DFT results

MnP-type PtSi / MS2 / unit-cell edge length a 5.575 Å / cell length b 3.602 Å / c 5.906 Å [lab value: a = 5.93 Å (oP8, on the paper's own axes)]
Sn3S (No. 25) / r2SCAN / unit-cell edge length a 4.238 Å / cell length b 5.863 Å / c 4.357 Å / mass per unit volume 5.955 g/cc / avg. NN distance r_NN 2.805 Å
WMoSn (No. 139), (001) plane strained biaxially by +0.5% / r2SCAN / unit-cell edge length a 3.212 Å / c 21.86 Å / mass per unit volume 11.73 g/cc / avg. NN distance r_NN 2.741 Å / minimum distance from W to its nearest neighbors 2.684 Å / maximum first-shell W–neighbour separation r_max 3.219 Å
ordered Sn0.625Ge0.375O (No. 99), (001) plane strained biaxially by -2.4% / rev-vdW-DF2 / unit-cell edge length a 3.666 Å / c 19.06 Å / mass per unit volume 6.090 g/cc / avg. NN distance r_NN 2.139 Å / minimum distance from Sn to its nearest neighbors 2.193 Å / maximum first-shell Sn–neighbour separation r_max 2.212 Å
Ru3Co2Al5 (No. 166), at 3 GPa / r2SCAN / unit-cell edge length a 4.118 Å / c 25.25 Å / mass per unit volume 7.469 g/cc / avg. NN distance r_NN 2.500 Å / minimum distance from Co to its nearest neighbors 2.495 Å / maximum first-shell Co–neighbour separation r_max 2.549 Å
La3GaO (P4/mmm) / r2SCAN / unit-cell edge length a 3.803 Å / c 8.455 Å / mass per unit volume 6.822 g/cc / avg. NN distance r_NN 2.642 Å
U2O2Cl5 (No. 65) / PBEsol / unit-cell edge length a 8.301 Å / cell length b 13.67 Å / c 4.095 Å / mass per unit volume 4.898 g/cc / avg. NN distance r_NN 2.416 Å / mean interatomic distance between uranium and its 2 nearest neighbouring atoms 2.048 Å [lab value: a = 8.431, b = 13.663, c = 4.106 Å (X-ray diffraction, on the paper's own axes)]
A15 Cr3Si / vdW-DF3-opt2 / unit-cell edge length a 4.487 Å [lab value: a = 4.564 Å (A15, X-ray diffraction)]